DFT results

According to r2SCAN+DMFT at 600 K with a fixed double counting, paramagnetic, cubic Fe13Sn3 (Pm-3m, cubic) (double counting: fixed, bands: r2scan, kelvin: 600) has a gap in the paramagnetic DMFT spectral function of 0.0 eV, a DMFT long-time local moment along one axis in the paramagnetic state, maximum over sites of 2.52 μB and a maximum root-mean-square z component of the instantaneous local moment in DMFT of 2.71 μB.
At the r2SCAN+DMFT at 600 K with U = 7.9 eV and a fixed double counting, paramagnetic level, tetragonal NdCo9Ga4 (I4/mcm, tetragonal) (u: 7.9, double counting: fixed, bands: r2scan, kelvin: 600) (remark: 4f levels left out; 4f moments left out) shows a gap in the paramagnetic DMFT spectral function of 0.0 eV, a DMFT long-time local moment along one axis in the paramagnetic state, maximum over sites of 0.55 μB and a maximum root-mean-square z component of the instantaneous local moment in DMFT of 1.53 μB.
According to r2SCAN+DMFT at 600 K, paramagnetic, tetragonal RuO2 (P42/mnm, tetragonal) (double counting: following, bands: r2scan, kelvin: 600) has a gap in the paramagnetic DMFT spectral function of 0.0 eV. When RuO2 (P42/mnm) is measured, the band gap is 0 eV (a metal, no gap).
According to PBEsol+DMFT at 600 K with a fixed double counting, paramagnetic, orthorhombic Ba8Cu3Nb5O24 (Amm2, orthorhombic) (double counting: fixed, bands: pbesol, kelvin: 600) has a gap in the paramagnetic DMFT spectral function of 0.0 eV, a mass enhancement m*/m from DFT+DMFT of 2.47, a DMFT Sommerfeld coefficient Cel/T per formula unit of 17.7 mJ/(mol K²), a DMFT long-time local moment along one axis in the paramagnetic state, maximum over sites of 0.46 μB and a maximum root-mean-square z component of the instantaneous local moment in DMFT of 0.88 μB.
At the r2SCAN+DMFT at 600 K with a fixed double counting, paramagnetic level, tetragonal Mn2CoB2 (P4/mbm, tetragonal) (double counting: fixed, bands: r2scan, kelvin: 600) shows a gap in the paramagnetic DMFT spectral function of 0.0 eV, a long-time local moment from DMFT of 0.99 μB and a maximum root-mean-square z component of the instantaneous local moment in DMFT of 2.17 μB.
At the PBEsol+DMFT at 600 K with a fixed double counting, paramagnetic level, monoclinic Ni3Sn4 (C2/m, monoclinic) shows a gap in the paramagnetic DMFT spectral function of 0.0 eV, a mass enhancement m*/m from DFT+DMFT of 1.20, a DMFT Sommerfeld coefficient Cel/T per formula unit of 7.1 mJ/(mol K²), a maximum root-mean-square z component of the instantaneous local moment in DMFT of 0.96 μB and a DMFT long-time local moment along one axis in the paramagnetic state, maximum over sites of 0.00 μB. In the lab, it shows a band gap of 0 eV (metallic, no gap).
At the r2SCAN+DMFT at 600 K with a fixed double counting, paramagnetic level, orthorhombic Sc3Fe2Ge3 (Cmcm, orthorhombic) (double counting: fixed, bands: r2scan, kelvin: 600) shows a gap in the paramagnetic DMFT spectral function of 0.0 eV, a mass enhancement m*/m from DFT+DMFT of 1.49, a DMFT Sommerfeld coefficient Cel/T per formula unit of 16.5 mJ/(mol K²), a DMFT long-time local moment along one axis in the paramagnetic state, maximum over sites of 0.54 μB and a maximum root-mean-square z component of the instantaneous local moment in DMFT of 1.88 μB.
According to r2SCAN+DMFT at 600 K with a fixed double counting, paramagnetic, orthorhombic ThFe2GaC (Cmcm, orthorhombic) (double counting: fixed, bands: r2scan, kelvin: 600) has a gap in the paramagnetic DMFT spectral function of 0.0 eV, a DMFT long-time local moment along one axis in the paramagnetic state, maximum over sites of 0.99 μB and a maximum root-mean-square z component of the instantaneous local moment in DMFT of 2.02 μB.
According to r2SCAN+DMFT at 600 K with a fixed double counting, paramagnetic, hexagonal NiMoN2 (P63/mmc, hexagonal) has a gap in the paramagnetic DMFT spectral function of 0.0 eV, a mass enhancement m*/m from DFT+DMFT of 1.26, a DMFT Sommerfeld coefficient Cel/T per formula unit of 4.5 mJ/(mol K²), a maximum root-mean-square z component of the instantaneous local moment in DMFT of 1.68 μB and a DMFT long-time local moment along one axis in the paramagnetic state, maximum over sites of 0.15 μB.
At the PBEsol+DMFT at 600 K with a fixed double counting, paramagnetic level, ZrTi2C2 (R-3m) shows a gap in the paramagnetic DMFT spectral function of 0.0 eV, a mass enhancement m*/m from DFT+DMFT of 1.12, a DMFT Sommerfeld coefficient Cel/T per formula unit of 6.5 mJ/(mol K²), an instantaneous local moment (DFT+DMFT) of 1.534 μB and a long-time local moment from DMFT of 0.11 μB.
At the r2SCAN+DMFT at 600 K with a fixed double counting, paramagnetic level, monoclinic Mn5C2 (C2/c, monoclinic) (double counting: fixed, bands: r2scan, kelvin: 600) shows a gap in the paramagnetic DMFT spectral function of 0.0 eV, a long-time local moment from DMFT of 1.75 μB and an instantaneous local moment (DFT+DMFT) of 2.63 μB.
According to PBEsol+DMFT at 600 K with a fixed double counting, paramagnetic, Fe6Ga2B (Fm-3m) (double counting: fixed, bands: pbesol, kelvin: 600) has a gap in the paramagnetic DMFT spectral function of 0.0 eV, a mass enhancement m*/m from DFT+DMFT of 3.29, a DMFT Sommerfeld coefficient Cel/T per formula unit of 233.6 mJ/(mol K²), a DMFT long-time local moment along one axis in the paramagnetic state, maximum over sites of 1.40 μB and a maximum root-mean-square z component of the instantaneous local moment in DMFT of 2.16 μB.